Simulation summary

Calculations on holes in Nb2SrKO6F (space group Immm) with r2SCAN + spin-orbit coupling yield a Seebeck coefficient at 300 K (doping 1e+18 per cm³) of 594 μV/K, a Seebeck coefficient at 300 K (doping 1e+19 per cm³) of 397 μV/K, a Seebeck coefficient at 300 K (doping 1e+20 per cm³) of 206 μV/K and a Seebeck coefficient at 300 K (doping 1e+21 per cm³) of 55 μV/K.
When YN (Fm-3m) is measured, the smallest direct gap is 1.45 eV (powder, optical absorption edge). With PBEsol, we obtain for rock-salt YN (space group Fm-3m) (remark: doubtful: the gap is so narrow that the bands may be crossed or inverted) a computed smallest direct gap of 0.450 eV.
With r2SCAN+rVV10, we obtain for Sr4P (space group Fdd2) a plasma frequency of 0.46 eV, a rms Fermi velocity of 2.04 ×10⁵ m/s, a resistivity times mean free path of 574 ×10⁻¹⁶ Ω m², a lowest plasma frequency of 0.44 eV, a highest plasma frequency of 0.48 eV and a resistivity times mean free path along best axis of 475 ×10⁻¹⁶ Ω m².
Calculations on oxygen diffusion via vacancies in foordite (tin niobate) (ion charge: -2, path: the easiest) with HSE06 on a learned potential's paths yield a migration barrier of 0.80 eV.
Calculations on C6H10N3O6PZn (space group P-1) with r2SCAN+rVV10 yield a nearest neighbours (N–H) of 1.02 Å, a nearest neighbours (O–H) of 1.03 Å, a nearest neighbours (C–H) of 1.08 Å, a nearest neighbours (C–O) of 1.25 Å, a nearest neighbours (C–N) of 1.33 Å and a nearest neighbours (C–C) of 1.37 Å.
Calculations on V2ZrBaO8 (space group C2/m) with r2SCAN + spin-orbit coupling yield a valence spin splitting of 0.00 meV, a valence spin splitting coefficient α of 0.00 eV Å, a conduction spin splitting of 0.00 meV and a conduction spin splitting coefficient α of 0.00 eV Å.
With r2SCAN, we obtain for calcium magnesium nitride (space group P-3m1) a bulk modulus of 111 GPa.
Calculations on InPd2Zr2As (space group I-42d) with PET-OMAD-S (machine-learned potential) (remark: without LO-TO splitting) yield a highest zone-center phonon of 225 cm⁻¹.